First-principles data

Task: estimate the LC-ωPBE result for Pb₃Ge₂S₂Se₃ in R3m, rhombohedral.
Answer: theoretical smallest direct gap 4.818 eV

Task: estimate the r2SCAN result for Cu2HgSiS4 in I-42m (at 2 GPa).
Answer: theoretical smallest direct gap 0.784 eV

Q: What does evGW0@r²SCAN give for BaCu2Se2 in Pnma (+1.2% biaxial strain in the (001) plane)?
A: The theoretical smallest direct gap is 1.286 eV.
Experimentally, unstrained BaCu2Se2 (Pnma) has a band gap of 1.63 eV (diffuse reflectance).

Q: What does r²SCAN+D3(BJ) give for beta-oxalic acid (C₂H₂O₄)?
A: The theoretical smallest direct gap is 3.911 eV.

Task: estimate the revTPSS result for ZnHg3S4 in I-42m (remark: doubtful: the gap is so narrow that the bands may be crossed or inverted).
Answer: theoretical smallest direct gap 0.142 eV

Task: estimate the HSE06 result for HgGa₄As₄Se in R3m, rhombohedral.
Answer: theoretical smallest direct gap 0.937 eV

Q: What does DD-r²SCANH give for Ca₃S₂Te in P3̄m1, trigonal?
A: The theoretical smallest direct gap is 3.462 eV.

Task: estimate the HSE06 result for PbSiS₂Se₂ in C2, monoclinic.
Answer: theoretical smallest direct gap 1.479 eV